Computed values

monoclinic KSbS2 (C2/c) by DFT (PBEsol) => lowest optical phonon at the zone centre (negative if imaginary) 53.87 cm⁻¹, mean lattice thermal conductivity at 300 K 1.250 W/(m K), mean lattice thermal conductivity at 300 K with a single isotope of each element 1.254 W/(m K) [expt.: thermal conductivity 1.58 W/(m K) (300 K)]
cubic HfTa3C4 (Pm-3m), neutral Hf monovacancy, Hf-rich conditions by DFT (r2SCAN) => defect formation energy 5.2 eV
cubic SrMo4O12 (Im-3m) by r2SCAN+U => mean Bader basin volume (Sr) 14.5 Å³, mean Bader basin volume (Mo) 8.8 Å³, mean Bader basin volume (O) 14.1 Å³
Sc4Zn3Mg (R-3m) by revTPSS => density of states within about 0.2 eV of the Fermi level 0.928 states/eV per atom
hexagonal TlBr2I (P63/mmc) by DFT (r2SCAN) => mean electron mass 0.85 electron masses
rhombohedral Sc2Zr2Rh3 (R-3m) by DFT (r2SCAN) => energy of formation -0.8 eV per atom
rhombohedral Bi2Se3 (R-3m) by HSE06+SOC => undoped Seebeck coefficient (a, 300 K) -102 μV/K, undoped Seebeck coefficient (a, 600 K) -88 μV/K, undoped Seebeck coefficient (c, 900 K) 162 μV/K
CrSnSe3 (R-3) by r2SCAN+rVV10 => electron mass (in the ab plane) 0.50 m_e, electron mass (along c) 0.72 m_e